Simulation summary

When V6Mo [R-3, no. 148] (-3% (0001) biaxial strain) is calculated with r2SCAN, the lowest optical phonon frequency at Γ (imaginary shown as negative) is 142.8 cm^-1. When the MnPt (001) (P4/mmm)/LaCuOSe (102) (P4/nmm) interface is calculated with r2SCAN+rVV10, the shortest nearest-neighbor distance across the interface is 2.14 angstrom and the interface dipole (ID) is 1.37 eV. When Au [Fm-3m] is calculated with r2SCAN, the mean on-site force constant Φii of Au is 89 N/m. When a-HfLaON (24.6 at.% Hf, 13.9 at.% La, 44.3 at.% O and 17.2 at.% N) is calculated with r2SCAN+rVV10 (remark: a learned potential made the glass), the glass-limit thermal conductivity at 300 K from Cahill's formula is 0.78 W m-1 K-1, the Cahill-Pohl minimum thermal conductivity at high temperature is 0.84 W m-1 K-1, the speed of sound (longitudinal) is 4.48 km s⁻¹ and the shear wave velocity is 2.27 km s⁻¹. We ran r2SCAN+rVV10 on LaIn2AlS6 [C2/c, no. 15] and found that its abs(CQ) for In is 174 MHz, its In NQR frequency ν_NQR (highest line) is 28.7 MHz, its electric field gradient Vzz at Al is -2.05 ×10²¹ V/m², its asymmetry parameter of the electric field gradient at Al is 0.56, its abs(CQ) for Al is 7.25 MHz and its Al NQR frequency ν_NQR (highest line) is 2.06 MHz. We ran r2SCAN+U on Pu7SbBr12 [R-3, no. 148] and found that its E_f is -1.8 eV/atom. We ran HSEsol on a film, in (001) orientation, of NaSbS2 (thickness ~11 Å, Ag replacing the outermost Na atoms) and found that its E_vac − E_VBM is 5.5 eV. When electrons in Ag2InBSe4 [I-4] is calculated with HSE06 + SOC, the peak thermoelectric power factor per relaxation time at 300 K is 1.4 ×10¹⁰ W/(m K² s), the peak thermoelectric power factor per relaxation time at 600 K is 3.9 ×10¹⁰ W/(m K² s) and the peak thermoelectric power factor per relaxation time at 900 K is 6.9 ×10¹⁰ W/(m K² s). Experimentally, KBe2BO3F2 (R32) has a volume of 11.78 Å³/atom (diffraction). We ran r2SCAN on KBe2BO3F2 [R32] (started as R32) and found that its volume per atom is 12 Å3/atom. We ran r2SCAN on Zr6PtZn [I4/mmm, no. 139] and found that its average QTAIM atomic volume of Zr is 20.2 Å3, its average QTAIM atomic volume of Pt is 26.9 Å3 and its average QTAIM atomic volume of Zn is 19.0 Å3. When Rb2MnBr4 [I4/mmm, no. 139] is calculated with HSE06, the electronic dielectric constant is 2.96, the real part of the refractive index is 1.72, the birefringence is 0.038, the normal-incidence reflectivity from ε∞ is 0.070 and the electronic contribution to the polarizability is 22.4 Å³ per formula unit. We ran r2SCAN on LaSc2Mg [P4mm, no. 99] and found that its real permittivity ε′ at 633 nm is -8.4 and its ε″(633 nm) is 17. When farringtonite-type Co3(PO4)2 [P2_1/c, no. 14] is calculated with r2SCAN+U, the ⟨q_Bader⟩(Co) is 1.47 e, the ⟨q_Bader⟩(P) is 3.88 e and the ⟨q_Bader⟩(O) is -1.52 e. When Ba4P2O [I4/mmm, no. 139] is calculated with r2SCAN, the bandgap (r2SCAN, SOC not included) is 0.96 eV. We ran r2SCAN on the (001) surface of KTlO [C2/m] (ending in Tl over O) and found that its azimuthally averaged tensile surface stress is 0.3 N/m. When cubic BaFeO3 [Pm-3m] is calculated with r2SCAN, the E_f is -2.2 eV/atom.